With r2SCAN, we obtain for lithium chromium oxide (LiCrO2) in Fd-3m, no. 227 a mean atomic volume of 8.6 Å³ per atom. In the lab, LiCrO2 (R-3m) shows a volume of 8.76 Å³/atom (diffraction).
With r2SCAN, we obtain for Ba7NiIn2 in C2 (no spin) a mean atomic volume of 50.8 Å³ per atom.
With r2SCAN+rVV10, we obtain for Ge2Se3Zn in R3m, no. 160 a mean atomic volume of 23.1 Å³ per atom.
With r2SCANh, we obtain for AgC2KO5 in P-1, no. 2 a mean atomic volume of 13.0 Å³ per atom.
With r2SCAN+rVV10, we obtain for AuCl6FeRb2 in I4/mmm, no. 139 a mean atomic volume of 25.8 Å³ per atom.
With PBEsol, we obtain for As2K4Zn in R-3m, no. 166 (at 1.5 GPa) a mean atomic volume of 32.7 Å³ per atom. Experiment gives As2K4Zn (R-3m) at ambient pressure a volume of 36.67 Å³/atom (293 K, diffraction).
With r2SCAN+rVV10, we obtain for CuO5Si2 in Cmc21, no. 36 a mean atomic volume of 12.9 Å³ per atom.
With r2SCAN+rVV10, we obtain for Cl6Cs2FeMn in C2/m, no. 12 a mean atomic volume of 26.1 Å³ per atom.
Calculations on rock-salt tantalum monocarbide in Fm-3m, no. 225 (+1.6% biaxial strain in the (001) plane) with r2SCAN yield a mean atomic volume of 11.4 Å³ per atom. Experiment gives unstrained TaC (Fm-3m) a volume of 11.04 Å³/atom (diffraction).
Calculations on B4Ga2O9 in C2/m, no. 12 with r2SCAN yield a mean atomic volume of 11.0 Å³ per atom.
With r2SCAN, we obtain for Ba2FHSi2 in Amm2, no. 38 a mean atomic volume of 23.9 Å³ per atom.
Calculations on cesium ferrate(VI) (Cs2FeO4) in Pnma, no. 62 with r2SCAN+U yield a mean atomic volume of 21.0 Å³ per atom.